Simulation summary

Fe3IBr7 (P1) was studied in r2SCAN+U+rVV10, where its calculated E_g equals 1.2 eV.

Ta8LuLa7O8N16 (Cm) was studied in HSE06, where its calculated E_g equals 2.1 eV.

Within r2SCAN+rVV10, AgGdRaS3 (C2/m) is found to have a calculated E_g of 1.4 eV.

KGe2VCl8 (P-1) was studied in HSE06, where its calculated E_g equals 2.3 eV.

Within HSE06, InTaO4 (Cmmm) is found to have a calculated E_g of 4.1 eV.

Within HSE06, TaRbFr2Te4 (I-42m) is found to have a calculated E_g of 2.1 eV.

LaPt4Si (Cmmm) was studied in HSE06, where its calculated E_g equals 0.0 eV.

ZnAg2P2S6 (C2/c) was studied in HSE06, where its calculated E_g equals 3.0 eV.

AlAgCaF6 (P-31c) was studied in HSE06, where its calculated E_g equals 5.1 eV.

C6H4F2O (P212121) was studied in r2SCAN+rVV10, where its calculated E_g equals 4.5 eV.

Within HISS, Nb2W3Mo4 (P-3m1) (+1% biaxial strain in the (0001) plane) is found to have a calculated E_g of 0.0 eV.

AlY3N4 (P-421c) was studied in r²SCAN, where its calculated E_g equals 3.0 eV.

Within HSE06, K3NaPd2F9 (P-3m1) is found to have a calculated E_g of 1.3 eV.

HgS (I-4m2) was studied in HSE06, where its calculated E_g equals 0.4 eV. In experiments on HgS (trigonal), the band gap is 2.0 eV (approximate value).

Within HSE06, K2NdYS4 (P2/m) (remark: 4f levels left out) is found to have a calculated E_g of 3.2 eV.

the HgCd4Se5 (1 0 0) surface (I-4m2) (4.3 Å film) was studied in HSEsol, where its calculated E_g equals 2.5 eV.

Pb2Tl2S3 (C2/m) was studied in HSE06, where its calculated E_g equals 0.7 eV.

Cr2Mg2O7 (C2/m) was studied in r2SCAN+U, where its calculated E_g equals 0.4 eV.

Within HSE06, LiAlSe2 (P-4m2) is found to have a calculated E_g of 2.9 eV. Experimentally, LiAlSe2 (Pna21) has a band gap of 3.6 eV (powder, optical band gap).

Y2CeCs2S6 (C2/m) was studied in HSE06, where its calculated E_g equals 2.6 eV.

Ag2SiSeTe2 (Cmc21) (+1.6% biaxial strain in the (100) plane, other dimensions held) was studied in PBE0, where its calculated E_g equals 1.6 eV.

Ca7BiZr8B16O48 (P-1) was studied in PBE0, where its calculated E_g equals 2.7 eV.

wurtzite zinc polonide was studied in r2SCAN+rVV10, where its calculated E_g equals 0.2 eV.

PbSeS (P21212) (2 + 2 superlattice) was studied in r2SCANh, where its calculated E_g equals 1.1 eV.